Formula  Space group  Case  Method  Remark  Result  measured
Mg2SeS  P-4m2  -  DFT (r2SCAN)  -  strongest infrared line 321 cm-1; strongest infrared line's intensity 639 km/mol; total infrared intensity 1344 km/mol; highest polar longitudinal frequency 394 cm-1  -
a-SiO2–BaO (83 mol% SiO2, 17 mol% BaO)  -  -  r2SCAN+rVV10  a learned potential made the glass  harmonic heat capacity (500 K) 0.742 J/(g K); harmonic heat capacity (600 K) 0.787 J/(g K)  -
AlAuTe  C2/m  n-type conduction  r2SCAN with spin–orbit coupling  The undoped crystal's own electrons and holes change the coefficient by 10 μV/K or more up to 10²¹ per cm³ at 300 K, up to 10²¹ at 600 K and up to 10²¹ at 900 K, and the second set's often at heavier doping and lower temperature too. Those values hang on the overlap, and on giving electrons and holes the same relaxation time. r2SCAN can close a real gap. HSE06 gives these bands no gap  Seebeck coefficient at 300 K (doping 1e+18 per cm³) -8 μV/K; Seebeck coefficient at 300 K (doping 1e+19 per cm³) -9 μV/K; Seebeck coefficient at 300 K (doping 1e+20 per cm³) -13 μV/K; Seebeck coefficient at 300 K (doping 1e+21 per cm³) -25 μV/K  -
ordered CuBr1.5Cl0.5  C2/m  -  r2SCAN+U+rVV10  -  largest spin moment within a sphere 0.52 μB  -
SnMg4Te5  Immm  -  PET-OMAD-S (machine-learned potential)  -  lowest optical phonon at the zone centre (negative if imaginary) 48.84 cm⁻¹  -
CuCoHf4As2  Pm  -  DFT (r2SCAN)  -  states at the Fermi level 0.52 per eV per atom  -
Cd3Sn2SSe4  R3m  -  HISS  doubtful  computed smallest direct gap 1.232 eV  -
LiCaGaN2  P21/c  -  r2SCAN with spin–orbit coupling  -  valence spin splitting 0.00 meV; valence spin splitting coefficient α 0.00 eV Å; conduction spin splitting 0.00 meV; conduction spin splitting coefficient α 0.00 eV Å  -
Ru2Si on Si(001), with segregated B  -  -  r2SCAN with HSE06 band edges  this method failed its lab check  electron barrier 0.69 eV; hole barrier 0.43 eV  -
Al5AgSc6  Cmmm  -  DFT (r2SCAN)  -  shear modulus 39.1 GPa; Young's modulus 101 GPa; Poisson ratio 0.30; density 3.64 g/cm³; hydrostatic bulk modulus 82.7 GPa; universal anisotropy index 7.3  -
MgGa6Al3  P21/m  -  DFT (r2SCAN)  -  elastic constant (C46) 1.1 GPa  -
T′-lanthanum copper oxide  -  -2.25% (100) biaxial strain  DFT (r2SCAN)  without LO-TO splitting  top optical phonon 505 cm⁻¹  unstrained La2CuO4 (Cmce): highest zone-centre phonon = 684 cm⁻¹ (10 K, infrared reflectance with Kramers-Kronig analysis)
Ni2PtAl  I-4m2  -  DFT (r2SCAN)  -  states at the Fermi level per eV per atom of its element (Ni 3d) 1.80; states at the Fermi level per eV per atom of its element (Pt 5d) 0.56; states at the Fermi level per eV per atom of its element (Al 3p) 0.22  -
zincblende gallium monoarsenide  -  H_{i}-In_{Ga}  hybrid DFT (HSE06)  -  net spin moment (charge +1) 0 μB; net spin moment (charge -1) 0 μB  -
ordered In0.25Ga0.75N  P-43m  point defect H_{i}  hybrid DFT (HSE06)  -  transition level above valence band (+1/0) 2.13 eV; transition level below conduction band (+1/0) 0.02 eV  -
Na2BaAl4Si4O16  Iba2  -  DFT (r2SCAN)  -  computed least direct gap 5.52 eV  -